Ti4ON3 (space group Pm-3m), neutral V_N, N-rich limit | r2SCAN | unrelaxed formation energy 3.11 eV | change of net moment 0.0 μB
ferroelectric LiTaO3, N_O | r²SCAN with HSE06 band edges | emission width at 300 K (electron capture at charge 0) 0.74 eV
TmPS (space group Pnma) | r2SCAN | rms displacement at 298 K (Tm, a) 0.069 Å | rms displacement at 298 K (Tm, b) 0.068 Å | rms displacement at 298 K (Tm, c) 0.078 Å | rms displacement at 298 K (P, a) 0.087 Å | rms displacement at 298 K (P, b) 0.080 Å | rms displacement at 298 K (P, c) 0.079 Å
ordered Mg2Sn0.5Ge0.5 (space group R-3m), conduction electrons | HSE06 with spin–orbit coupling | Seebeck coefficient at 600 K (doping 1e+18 per cm³) -89 μV/K | Seebeck coefficient at 600 K (doping 1e+19 per cm³) -207 μV/K | Seebeck coefficient at 600 K (doping 1e+20 per cm³) -194 μV/K | Seebeck coefficient at 600 K (doping 1e+21 per cm³) -80 μV/K
BaTeS3 (space group Pnma) | HSE06 | computed least direct gap 2.95 eV
NiIr3 (space group Imm2) | r2SCAN (remark: metallic, and in good metals electrons carry most of the heat) | bulk over shear modulus 2.33 | longitudinal sound speed 5.11 km/s | transverse sound speed 2.67 km/s | mean sound speed 2.98 km/s | Debye temperature 373 K | minimum lattice thermal conductivity 1.0 W/(m K)
HoCo2Si2 (001) surface (space group I4/mmm), terminated by half a layer of Ho over Si | r2SCAN | outer atoms move out from slab middle (Ho) -0.37 Å
Sn2SSe3 (space group C2/m), C2/m order with 46% unlike pairs | r²SCAN+D3(BJ) | volume 32.1 Å³ per atom
C15 HfV2 (space group Fd-3m) | HSEsol | bulk modulus 131 GPa [expt.: bulk modulus = 117 GPa (sound velocity)]
Cs3Rb(O2)4 (space group I-42m) | r²SCAN+rVV10 shifted to the HSE06 gap | refractive index at 589 nm (across c) 1.59 | refractive index at 589 nm (along c) 1.60
GaAl4AsSb4 (space group R3m) | PET-OMat-S (machine-learned potential) | volume 29.0 Å³ per atom
Mn(SO4)2 (space group C2/m) | r²SCAN+U+rVV10 | mean field temperature 9.1 K | Curie Weiss temperature -9.4 K | magnon bandwidth 1.6 meV | fastest magnon speed 1.1 km/s | slowest magnon speed 0.11 km/s
NiGa3 (space group Cmcm) | r2SCAN | plasma frequency 5.92 eV | rms Fermi velocity 8.97 ×10⁵ m/s | resistivity times mean free path 13.1 ×10⁻¹⁶ Ω m² | lowest plasma frequency 5.41 eV | highest plasma frequency 6.56 eV | resistivity times mean free path along best axis 10.6 ×10⁻¹⁶ Ω m²
PtN2S2 (space group C2/m) | r²SCAN+rVV10 (remark: elastically unstable) | elastic constant (C46) 2.5 GPa
PdO2 (space group C2/m) | r2SCAN | shear modulus 51 GPa | Young's modulus 128 GPa
Sr2YVO6 (space group C2/m) | HSE06 | computed least direct gap 3.00 eV | computed band gap with spin-orbit coupling 3.00 eV
Na2PuBr6 (space group Pnnm) | HSE06 | computed least direct gap 2.17 eV
RhIrPt2 (space group P4mm) | r2SCAN | plasma frequency 7.23 eV | rms Fermi velocity 5.07 ×10⁵ m/s | resistivity times mean free path 5.21 ×10⁻¹⁶ Ω m² | lowest plasma frequency 6.37 eV | highest plasma frequency 7.62 eV | resistivity times mean free path along best axis 4.57 ×10⁻¹⁶ Ω m²
CoMnAsO6 (space group C2/c) | r²SCAN+U | nearest neighbours (As–O) 1.82 Å | nearest neighbours (Mn–O) 1.87 Å | nearest neighbours (Co–O) 2.00 Å
Mg3Ga2Br8 (space group C2/m) | r²SCAN+rVV10 | electrons per atom (filled shells, Ga 4s) 2.0 | band centre from the valence band top (filled shells, Ga 4s) -2.87 eV | electrons per atom (filled shells, Ga 4p) 0.9 | electrons per atom (filled shells, Br 4p) 5.6 | band centre from the valence band top (filled shells, Br 4p) -2.37 eV
Sn4S6TeSe (space group Pm) | PET-OMat-S (machine-learned potential) (remark: doubtful: it includes the strain energy of another functional's geometry) | energy of formation -0.31 eV per atom
NbAu3Zn2 (space group P4/mmm) | PBEsol | computed band gap 0.00 eV
Tl2VI4Cl2 (space group C2/m) | r²SCAN+U+rVV10 | energy above hull 102 meV/atom | density 5.87 g/cm³ | formation energy with spin-orbit coupling -0.729 eV/atom
SrScSb (space group P4/nmm) | r²SCAN+rVV10 | states at the Fermi level 0.62 per eV per atom